Computed values

1. MoMn₂Al, slab model of the (110) surface, thickness t ≈ 8 Å: PBEsol+DMFT electronic heat capacity coefficient γ 48.36 mJ/(mol K²)
2. Nb4W2CoAl in R-3m: PBEsol+DMFT electronic heat capacity coefficient γ 38.984 mJ/(mol K²)
3. L12 TaCo₃: r2SCAN vibrational entropy (50 K) 6.4 J/(mol K), vibrational entropy (100 K) 31.2 J/(mol K), vibrational entropy (200 K) 80.8 J/(mol K), vibrational entropy (298 K) 116.4 J/(mol K), vibrational entropy (600 K) 183.2 J/(mol K), vibrational entropy (1000 K) 233.6 J/(mol K)
4. Hf₄SiN₃ in P6₃/mmc: r2SCAN, harmonic ratio of the lowest phonon gap's upper edge to its lower (1 if there is no gap) by r2SCAN 1.56, zero-point energy by r2SCAN 52.8 meV per atom, vibrational entropy at 298 K by r2SCAN 200.8 J/(mol K)
5. Y₂ScN₃ in P-3m1: r2SCAN isochoric heat capacity (50 K) 12.6 J/(mol K), isochoric heat capacity (100 K) 47.4 J/(mol K), isochoric heat capacity (200 K) 98.4 J/(mol K), isochoric heat capacity (298 K) 121.2 J/(mol K), isochoric heat capacity (600 K) 141.6 J/(mol K), isochoric heat capacity (1000 K) 146.4 J/(mol K)
6. RhIn4 in P4/mmm: PBEsol+DMFT electronic heat capacity coefficient γ 7.130 mJ/(mol K²)
7. Ba7Fe(BO3)6 in R-3: r2SCAN+U energy above hull 5 meV/atom, states at Fermi level 0.38 per eV per atom, unenhanced Sommerfeld coefficient 28.5 mJ/(mol K²), density 4.81 g/cm³
8. Mn₂Pd₄Cu₃ in C2/m: r2SCAN energy above hull 29 meV/atom, cohesive energy 4.13 eV/atom, states at Fermi level 0.27 per eV per atom, unenhanced Sommerfeld coefficient 5.76 mJ/(mol K²), density 9.74 g/cm³
9. TiMo2CN2 in P3m1: PBEsol+DMFT electronic heat capacity coefficient γ 10.014 mJ/(mol K²)
10. Sc₂AgAl in P4/mmm: r2SCAN energy above hull 2 meV/atom, cohesive energy 4.00 eV/atom, states at Fermi level 0.57 per eV per atom, unenhanced Sommerfeld coefficient 5.36 mJ/(mol K²), density 4.73 g/cm³
11. Ca₃MgAl₃Ge₂ in P-62m: r2SCAN energy above hull 90 meV/atom, cohesive energy 3.38 eV/atom, states at Fermi level 0.28 per eV per atom, unenhanced Sommerfeld coefficient 6.03 mJ/(mol K²), density 3.10 g/cm³
12. Tl₂PaPuS₄ in P2/m: r2SCAN+rVV10 energy above hull 92 meV/atom, cohesive energy 4.86 eV/atom, states at Fermi level 0.30 per eV per atom, unenhanced Sommerfeld coefficient 5.68 mJ/(mol K²), density 7.90 g/cm³, formation energy with spin-orbit coupling -1.371 eV/atom
13. ordered ScPt₂Sn₀.₅Si₀.₅ in Amm2: r2SCAN energy above hull 90 meV/atom, cohesive energy 5.87 eV/atom, states at Fermi level 0.26 per eV per atom, unenhanced Sommerfeld coefficient 2.40 mJ/(mol K²), density 12.22 g/cm³, formation energy with spin-orbit coupling -1.005 eV/atom
14. yttrium(III) fluoride (YF3) in P-3c1: a learned potential, harmonic, on a structure that the potential relaxed and DFT didn't ratio of the lowest phonon gap's upper edge to its lower (1 if there is no gap) by a learned potential 1.03, zero-point energy by a learned potential 52.4 meV per atom, vibrational entropy at 298 K by a learned potential 89.6 J/(mol K) [experimental value: YF3 (Pnma): standard entropy = 88.72 J/(mol K) (298.15 K, calorimetric value)]
15. NiAlAs in F-43m: r2SCAN energy above hull 81 meV/atom, cohesive energy 4.16 eV/atom, states at Fermi level 0.21 per eV per atom, unenhanced Sommerfeld coefficient 1.47 mJ/(mol K²), density 6.02 g/cm³
16. high-temperature lanthanum orthoborate (LaBO3): r2SCAN vibrational entropy (50 K) 7.5 J/(mol K), vibrational entropy (100 K) 27.5 J/(mol K), vibrational entropy (200 K) 66.0 J/(mol K), vibrational entropy (298 K) 96.5 J/(mol K), vibrational entropy (600 K) 163.5 J/(mol K), vibrational entropy (1000 K) 221.0 J/(mol K)